First-principles data

monoclinic Ge2SiAs3 (space group C2/m) was studied in r2SCAN+rVV10, where its electric field gradient Vzz at Si equals -2.48 ×10²¹ V/m² and its EFG asymmetry (Si) equals 0.02. Within r2SCAN+rVV10, tetragonal Sr4SbTe2Br (space group I4/mmm) is found to have an electric field gradient Vzz at Br of 0.48 ×10²¹ V/m², an EFG asymmetry (Br) of 0.00, an absolute value of eQV_zz/h at the bromine nucleus of 3.59 MHz and a highest Br NQR frequency of 1.79 MHz. Within r2SCAN, tetragonal SrSO4 (strontium sulfate) (space group I4_1/a) is found to have an absolute value of eQV_zz/h at the sulfur nucleus of 0.249 MHz, a highest S NQR frequency of 0.124 MHz, an electric field gradient Vzz at O of 13.9 ×10²¹ V/m², an EFG asymmetry (O) of 0.11, an absolute value of eQV_zz/h at the oxygen nucleus of 8.60 MHz and a highest O NQR frequency of 2.57 MHz. Measurements on SrSO4 (Pnma) find a quadrupole coupling of 1.31 MHz (for S, for ³³S, by solid-state NMR). Within r2SCAN, monoclinic PtPdLa2O6 (space group C2/m) is found to have an effective electron mass at 5° to the c direction of 0.74 mₑ, an electron effective mass along the b axis of 1.2 mₑ and a me* at 5° from the (100) plane normal of 3.8 mₑ. The (Ga_Pd + Pd_Ga) defect complex in cubic Ga12PdDy4 (space group Im-3m) (charge: 0) was studied in r2SCAN, where its energy required to interchange two atoms on nearby lattice sites equals 1.45 eV. monoclinic PaLi2Rb2S4 (space group C2/m) was studied in r2SCAN+rVV10, where its calculated direct band gap equals 0.82 eV and its calculated band gap including spin-orbit coupling equals 0.69 eV. A Se vacancy (V_Se) in monoclinic InZnAgSe3 (space group Cm) (site 2a: 0.5 0 0.27) was studied in HSE06 (remark: further charges may be stable), where its (0/2+) transition level above the valence band equals 0.17 eV and its (0/2+) transition level below the conduction band equals 0.78 eV. The (310) surface of TiW3N4 (space group Pm-3m) was studied in r2SCAN (remark: perhaps lowered by a distortion), where its surface formation energy equals 0.41 J m⁻². Within r2SCAN, monoclinic Zn3Ba2F10 (space group C2/m) is found to have a volume of 13.6 Å3/atom. Within HSE06, monoclinic Au2AmS4O16 (space group C2/m) is found to have a calculated band-gap energy of 1.93 eV. Within GW (G0W0 from PBE), trigonal Mo2SSe3 (space group P3m1) (+3% biaxial strain parallel to (0001), zero out-of-plane strain) is found to have a calculated band-gap energy of 0.74 eV. BeO (space group F-43m) was studied in r2SCAN+rVV10, where its volume equals 6.8 Å3/atom. In the lab, BeO (P63mc) shows a volume of 6.90 Å³/atom (diffraction). The 121Sb Mössbauer spectrum of Ti8Si2Sb (space group C2/m) was studied in r2SCAN, where its chemical isomer shift of antimony with respect to InSb equals 2.57 mm/s, its nuclear quadrupole coupling constant of antimony equals -3.64 mm/s, its electric field gradient Vzz at Sb equals 8.30 ×10²¹ V/m² and its EFG asymmetry (Sb) equals 0.80. Within r2SCAN, orthorhombic Ag2IrLa3 (space group Cmmm) is found to have an unscreened Drude plasma energy of 3.38 eV, a smallest principal Drude plasma energy ħω_p of 3.02 eV, a first (lowest) plasmon energy of 11.08 eV, a solar absorptance at zero transmittance of 43 %, a T_vis of a 10 nm film of 28 % and a width of the hyperbolic region of 0.00 eV. Within r2SCAN, orthorhombic Ir3Mg3Y2La (space group Amm2) is found to have a volume of 21.1 Å3/atom. cubic LuLiRb2Br6 (space group Fm-3m) was studied in r2SCAN+rVV10, where its distance to the convex hull equals 0.0 meV atom⁻¹, its cohesive energy of the solid equals 3.69 eV per atom and its crystal density equals 4.43 g/cm3. ScPtSn (space group P-62m) was studied in r2SCAN, where its G-modulus equals 51.6 GPa, its elastic modulus (E) equals 137 GPa, its Poisson's ratio equals 0.32, its crystal density equals 10.2 g/cm3, its K equals 126 GPa and its universal anisotropy index (5G_V/GR + KV/KR − 6) equals 1.3. Within r2SCAN+rVV10, Ba2CuSb2 (space group C2/m) is found to have an elastic constant C11 of 73.4 GPa, an elastic constant C12 of 20.7 GPa, an elastic constant C13 of 25.0 GPa, an elastic constant C22 of 87.6 GPa, an elastic constant C23 of 25.3 GPa and an elastic constant C33 of 73.7 GPa. Within r2SCAN+U, monoclinic FePO4·H2O (space group C2/c) (at 600 kelvin) is found to have a frequency at which the normalised accumulated lattice thermal conductivity reaches 50% of 80 cm^-1 and a frequency at which the normalised accumulated lattice thermal conductivity reaches 90% of 298 cm^-1. Within r2SCAN, Sc3MnFe8 (space group R3m) is found to have an electric field gradient Vzz at Mn of -0.10 ×10²¹ V/m², an EFG asymmetry (Mn) of 0.00, an absolute value of eQV_zz/h at the manganese nucleus of 0.781 MHz and a highest Mn NQR frequency of 0.234 MHz. amorphous Si73C27 at 2.199 g/cm³ was studied in r2SCAN+rVV10 (remark: a learned potential made the glass), where its minimum thermal conductivity at 300 K (Cahill-Pohl model) equals 1.1 W/mK, its Cahill–Pohl κ_min in the high-temperature limit equals 1.4 W/mK, its longitudinal sound velocity vl equals 7.66 km s⁻¹ and its transverse elastic wave velocity equals 4.81 km s⁻¹. Within PBEsol, TaIrCo4 (space group F-43m) is found to have a ΔHf of -0.22 eV per atom. Hf on In's site next to Zn on In's site in bixbyite In2O3 (space group Ia-3) was studied in HSE06, where its pairing energy (energy cost of separating the pair) for (Hf_In–Zn_In)^{•} from Hf_In^{•} + Zn_In^{×} equals 0.14 eV and its pairing energy (energy cost of separating the pair) for (Hf_In–Zn_In)^{×} from Hf_In^{•} + Zn_In′ equals 0.48 eV. a-Ge0.1As0.05Te0.85 was studied in r2SCAN+rVV10 (remark: a learned potential made the glass; this method failed its lab check; its conductivities tend to be low), where its Allen-Feldman thermal conductivity at 300 K equals 0.125 W/mK and its α(300 K) equals 0.111 mm²/s. monoclinic SnTiSe4 (space group C2/m) was studied in TM (remark: doubtful: it includes the strain energy of another functional's geometry), where its ΔHf equals -0.73 eV per atom. tetragonal BiCuOSe (bismuth copper oxyselenide) (space group P4/nmm) was studied in r2SCAN, where its frequency of the highest polar LO mode equals 494 cm^-1. Within r2SCAN+rVV10, triclinic C3H8Cl5N2NaO2Os (space group P-1) is found to have a number of 5d electrons per osmium atom in filled states of 6.0, an occupied Os 5d band centre relative to the VBM of -3.28 eV, a number of 2p electrons per carbon atom in filled states of 2.8, an occupied C 2p band centre relative to the VBM of -5.55 eV, a number of 2p electrons per oxygen atom in filled states of 5.0 and an occupied O 2p band centre relative to the VBM of -5.15 eV. Within r2SCAN, tetragonal SnNi15Ge4 (space group P4/mmm) is found to have an electric field gradient Vzz at Sn of 2.19 ×10²¹ V/m² and an EFG asymmetry (Sn) of 0.00. Within HSE06 + spin-orbit coupling, hole transport in orthorhombic Tl2P2S6 (space group Immm) is found to have a maximum S²σ/τ at 300 K of 22 ×10¹⁰ W/(m K² s), a maximum S²σ/τ at 600 K of 32 ×10¹⁰ W/(m K² s) and a maximum S²σ/τ at 900 K of 35 ×10¹⁰ W/(m K² s). orthorhombic H2I3 (space group Fdd2) was studied in r2SCAN+rVV10, where its real part of the dielectric function at 633 nm equals -6.3 and its Im(ε) at 633 nm equals 0.58. scandium monoselenide (100) [Fm-3m] on Bi2GeO5(110) [Cmc2_1], fit 2 was studied in r2SCAN+rVV10 (remark: this method failed a lab check: work of separation), where its W_sep equals 1.39 J m⁻². Within r2SCAN, tetragonal Tl8SeSBr4 (space group I-4) is found to have a volume of 33.2 Å3/atom.